- BaAu4Cd2 (Pnnm): PBEsol, Reuss's bound at 300 K PBEsol Reuss bulk modulus K_R at room temperature 78.2 GPa
- Hf3Ta2Ga3H (P63/mcm): PBEsol, Reuss's bound at 300 K PBEsol Reuss bulk modulus K_R at room temperature 153.4 GPa
- dolomite-type SrSn(BO3)2: PBEsol, Reuss's bound at 300 K PBEsol Reuss bulk modulus K_R at room temperature 103 GPa
- Dy2NiAs2 (R-3m): PBEsol, Reuss's bound at 300 K PBEsol Reuss bulk modulus K_R at room temperature 100 GPa
- cubic thorium hexaboride (No. 221): PBEsol, Reuss's bound at 300 K PBEsol Reuss bulk modulus K_R at room temperature 195.9 GPa
- YScAu (Pnma): PBEsol, Reuss's bound at 300 K PBEsol Reuss bulk modulus K_R at room temperature 78.7 GPa
- tungsten aluminum boride MAB phase: PBEsol, Reuss's bound at 300 K PBEsol Reuss bulk modulus K_R at room temperature 228.8 GPa
- hexagonal vanadium nickel phosphide (VNiP) (No. 189): PBEsol, Reuss's bound at 300 K PBEsol Reuss bulk modulus K_R at room temperature 223.9 GPa
- rock-salt PaAs: PBEsol, Reuss's bound at 300 K PBEsol Reuss bulk modulus K_R at room temperature 122.8 GPa
- tetragonal LaVO4 (I41/amd): PBEsol, Reuss's bound at 300 K PBEsol Reuss bulk modulus K_R at room temperature 108 GPa [observed: LaVO4 (I41/amd): bulk modulus = 93 GPa (nanostructure, high-pressure XRD)]
- tetragonal HfGeTe (No. 129): PBEsol, Reuss's bound at 300 K PBEsol Reuss bulk modulus K_R at room temperature 99.6 GPa
- LiHg2Cd (Cmcm): PBEsol, Reuss's bound at 300 K PBEsol Reuss bulk modulus K_R at room temperature 42 GPa
- V3Ni12Rh8B6 (Fm-3m): PBEsol, Reuss's bound at 300 K PBEsol Reuss bulk modulus K_R at room temperature 258 GPa
- hexagonal promethium erbium chloride (PmErCl6) (No. 174): PBEsol, Reuss's bound at 300 K PBEsol Reuss bulk modulus K_R at room temperature 33 GPa
- monoclinic LaPd2Al3 intermetallic (No. 12): PBEsol, Reuss's bound at 300 K PBEsol Reuss bulk modulus K_R at room temperature 99.6 GPa
- tetragonal PtCu3Zn4 intermetallic (No. 139): PBEsol, Reuss's bound at 300 K PBEsol Reuss bulk modulus K_R at room temperature 158 GPa